Computed values

| Compound | Symmetry | Case | expt. | Method | Result |
|---|---|---|---|---|---|
| Mg3SSe2 | Immm | - | - | PET-OMAD-S (machine-learned potential) | lowest optical phonon at the zone centre (negative if imaginary) 101.6 cm⁻¹; mean linear thermal expansion coefficient at 300 K 19.15 10⁻⁶/K; mean Grüneisen parameter at 300 K 1.878; heat capacity at constant pressure at 300 K 144.30 J/(mol K); entropy at 298.15 K 188.34 J/(mol K) |
| MnCo | Pmma | - | - | PBEsol+DMFT | electronic heat capacity coefficient γ 7.784 mJ/(mol K²) |
| ordered NiGa0.2Al0.8 | P4/mmm | - | - | DFT-r2SCAN | energy above hull 6 meV/atom; cohesive energy 4.66 eV/atom; states at Fermi level 0.40 per eV per atom; unenhanced Sommerfeld coefficient 1.88 mJ/(mol K²); density 6.65 g/cm³ |
| RbBaFe2Cl8 (rubidium barium iron chloride) | C2/m | - | - | r²SCAN+U+rVV10 | energy above hull 105 meV/atom; states at Fermi level 0.72 per eV per atom; unenhanced Sommerfeld coefficient 20.5 mJ/(mol K²); density 2.83 g/cm³ |
| Sr2Rh3Si (strontium rhodium silicide) | R-3m | - | - | DFT-r2SCAN | energy above hull 50 meV/atom; cohesive energy 4.65 eV/atom; states at Fermi level 0.46 per eV per atom; unenhanced Sommerfeld coefficient 6.48 mJ/(mol K²); density 7.66 g/cm³ |
| Ca2Pt2Zn intermetallic | C2/c | - | - | DFT-r2SCAN | energy above hull 8 meV/atom; cohesive energy 4.34 eV/atom; states at Fermi level 0.34 per eV per atom; unenhanced Sommerfeld coefficient 4.00 mJ/(mol K²); density 8.44 g/cm³; formation energy with spin-orbit coupling -0.915 eV/atom |
| TiMnPdCd intermetallic | Pmmm | -1.5% (010) biaxial strain | - | PBEsol+DMFT | electronic heat capacity coefficient γ 43.04 mJ/(mol K²) |
| PrCo5P3 (praseodymium cobalt phosphide) | Pnma | - | - | DFT-r2SCAN | energy above hull 17 meV/atom; states at Fermi level 0.26 per eV per atom; unenhanced Sommerfeld coefficient 5.40 mJ/(mol K²); density 7.74 g/cm³; net moment without 4f moments 0.00 μB per formula unit |
| Pd3Pt3Al2 intermetallic | Pmmm | - | - | DFT-r2SCAN | energy above hull 38 meV/atom; cohesive energy 5.23 eV/atom; states at Fermi level 0.81 per eV per atom; unenhanced Sommerfeld coefficient 15.28 mJ/(mol K²); density 13.62 g/cm³; formation energy with spin-orbit coupling -0.651 eV/atom |
| Np2S3 (neptunium sulfide) | Pnma | - | density = 8.9 g/cm³ (orthorhombic) | DFT-r2SCAN | energy above hull 0.0 meV/atom; cohesive energy 5.70 eV/atom; states at Fermi level 0.04 per eV per atom; unenhanced Sommerfeld coefficient 0.45 mJ/(mol K²); density 8.21 g/cm³; formation energy with spin-orbit coupling -2.097 eV/atom |
| ScZrBi | I4/mmm | - | - | DFT-r2SCAN | energy above hull 14 meV/atom; cohesive energy 4.57 eV/atom; states at Fermi level 1.07 per eV per atom; unenhanced Sommerfeld coefficient 7.53 mJ/(mol K²); density 7.87 g/cm³; formation energy with spin-orbit coupling -0.540 eV/atom |
| Sr2AgZnN (strontium silver zinc nitride) | P2_1/m | - | - | DFT-r2SCAN | energy above hull 68 meV/atom; cohesive energy 2.98 eV/atom; states at Fermi level 0.35 per eV per atom; unenhanced Sommerfeld coefficient 4.15 mJ/(mol K²); density 5.01 g/cm³ |
| V23C6 (vanadium carbide) | Fm-3m | - | - | DFT-r2SCAN | vibrational entropy (50 K) 20 J/(mol K); vibrational entropy (100 K) 116 J/(mol K); vibrational entropy (200 K) 371 J/(mol K); vibrational entropy (298 K) 589 J/(mol K); vibrational entropy (600 K) 1041 J/(mol K); vibrational entropy (1000 K) 1398 J/(mol K) |
| NbNi2Pd3 intermetallic | Cmmm | - | - | DFT-r2SCAN | energy above hull 115 meV/atom; cohesive energy 4.88 eV/atom; states at Fermi level 0.73 per eV per atom; unenhanced Sommerfeld coefficient 10.32 mJ/(mol K²); density 10.59 g/cm³ |
| TaCuAu2 intermetallic | P4mm | - | - | DFT-r2SCAN | energy above hull 88 meV/atom; cohesive energy 4.69 eV/atom; states at Fermi level 0.61 per eV per atom; unenhanced Sommerfeld coefficient 5.80 mJ/(mol K²); density 16.51 g/cm³; formation energy with spin-orbit coupling -0.025 eV/atom |
| Sr2NiCu3Sb4 (strontium nickel copper antimonide) | P-4m2 | - | - | DFT-r2SCAN | energy above hull 67 meV/atom; cohesive energy 3.50 eV/atom; states at Fermi level 0.42 per eV per atom; unenhanced Sommerfeld coefficient 10.0 mJ/(mol K²); density 6.88 g/cm³; formation energy with spin-orbit coupling -0.490 eV/atom |
| cubic perovskite SrRuO3 | - | double counting: following, bands: pbesol, kelvin: 600 | SrRuO3 (Pnma): band gap = 0 eV (a metal, no gap), Sommerfeld coefficient = 33 mJ/(mol K²) | PBEsol+DMFT at 600 K with no U on the anions, paramagnetic | paramagnet's gap by DMFT 0.0 eV; mass enhancement by DMFT 1.38; electronic heat capacity coefficient γ by DMFT, per formula unit 22.0 mJ/(mol K²); paramagnet's largest lasting local moment along one axis by DMFT 0.50 μB; largest instantaneous local moment along one axis by DMFT 1.53 μB |
| IrCuGa4 | I41/amd | - | - | DFT-r2SCAN | energy above hull 39 meV/atom; cohesive energy 4.00 eV/atom; states at Fermi level 0.37 per eV per atom; unenhanced Sommerfeld coefficient 5.22 mJ/(mol K²); density 8.99 g/cm³; formation energy with spin-orbit coupling -0.265 eV/atom |
| TaZnPd6 intermetallic | P-6m2 | - | - | PBEsol+DMFT | electronic heat capacity coefficient γ 5.024 mJ/(mol K²) |
| full-Heusler Ni2HfSn | Fm-3m | - | Sommerfeld coefficient = 6.36 mJ/(mol K²) (Heusler) | PBEsol + spin-orbit coupling | superconducting gap 0.16 meV; gap spread 55 %; London penetration depth 60 nm; coherence length 380 nm; Sommerfeld coefficient with phonon enhancement 7.0 mJ/(K² mol of formula units); states of both spins at Fermi level 0.48 per eV per atom |
| CoRuSb2 (cobalt ruthenium antimonide) | P2_1/m | - | - | PBEsol+DMFT | electronic heat capacity coefficient γ 3.816 mJ/(mol K²) |
| Na2Ag3Cd intermetallic | R-3m | - | - | DFT-r2SCAN | energy above hull 0.0 meV/atom; cohesive energy 2.08 eV/atom; states at Fermi level 0.27 per eV per atom; unenhanced Sommerfeld coefficient 3.72 mJ/(mol K²); density 6.21 g/cm³ |
| Co5Pt4 intermetallic | I4/mmm | (100) surface, slab thickness = 7.8 Å | - | PBEsol+DMFT | electronic heat capacity coefficient γ 306.72 mJ/(mol K²) |
| AlAsTe | Pca2_1 | - | - | DFT-r2SCAN | isochoric heat capacity (50 K) 21.6 J/(mol K); isochoric heat capacity (100 K) 45.9 J/(mol K); isochoric heat capacity (200 K) 64.5 J/(mol K); isochoric heat capacity (298 K) 69.9 J/(mol K); isochoric heat capacity (600 K) 73.5 J/(mol K); isochoric heat capacity (1000 K) 74.4 J/(mol K) |
| CaNb2O6 | C2/m | - | CaNb2O6 (Pbcn): heat capacity = 171.8 J/(mol K) (298.15 K), standard entropy = 167.3 J/(mol K) (298.15 K, relaxation calorimetry) | DFT-PBEsol | lowest optical phonon at the zone centre (negative if imaginary) 140.2 cm⁻¹; mean electronic relative permittivity 4.292; mean linear thermal expansion coefficient at 300 K 4.954 10⁻⁶/K; mean Grüneisen parameter at 300 K 0.623; heat capacity at constant pressure at 300 K 171.27 J/(mol K); entropy at 298.15 K 177.84 J/(mol K) |
| La2CuAu3Zn4 intermetallic | P-4m2 | - | - | DFT-r2SCAN | energy above hull 44 meV/atom; cohesive energy 3.31 eV/atom; states at Fermi level 0.74 per eV per atom; unenhanced Sommerfeld coefficient 17.5 mJ/(mol K²); density 9.85 g/cm³; formation energy with spin-orbit coupling -0.543 eV/atom |
| Sr2AlSiO6 | Fm-3m | - | - | r²SCAN, harmonic | ratio of the lowest phonon gap's upper edge to its lower (1 if there is no gap) by r2SCAN 1.26; zero-point energy by r2SCAN 70.0 meV per atom; vibrational entropy at 298 K by r2SCAN 164 J/(mol K) |
| Mg2Pd3As (magnesium palladium arsenide) | R-3m | - | - | DFT-r2SCAN | energy above hull 77 meV/atom; cohesive energy 3.68 eV/atom; states at Fermi level 0.53 per eV per atom; unenhanced Sommerfeld coefficient 7.56 mJ/(mol K²); density 7.36 g/cm³ |
| Sc2Fe2CSn2 | C2/m | (010) surface, 5.1 Å film | - | PBEsol+DMFT | electronic heat capacity coefficient γ 76.79 mJ/(mol K²) |
| Sr2GaBiAs (strontium gallium bismuth arsenide) | P2_1/m | - | - | r²SCAN+rVV10 | energy above hull 97 meV/atom; cohesive energy 3.41 eV/atom; states at Fermi level 0.40 per eV per atom; unenhanced Sommerfeld coefficient 4.70 mJ/(mol K²); density 5.51 g/cm³; formation energy with spin-orbit coupling -0.898 eV/atom |
| Ca5Pd3 intermetallic | I4/mcm | - | - | DFT-r2SCAN | energy above hull 12 meV/atom; cohesive energy 3.42 eV/atom; states at Fermi level 0.50 per eV per atom; unenhanced Sommerfeld coefficient 9.52 mJ/(mol K²); density 4.13 g/cm³ |
| PaPu4O10 (protactinium plutonium oxide) | I4/m | - | - | DFT-r2SCAN | energy above hull 0.0 meV/atom; cohesive energy 6.90 eV/atom; states at Fermi level 0.50 per eV per atom; unenhanced Sommerfeld coefficient 17.7 mJ/(mol K²); density 11.42 g/cm³; formation energy with spin-orbit coupling -3.742 eV/atom |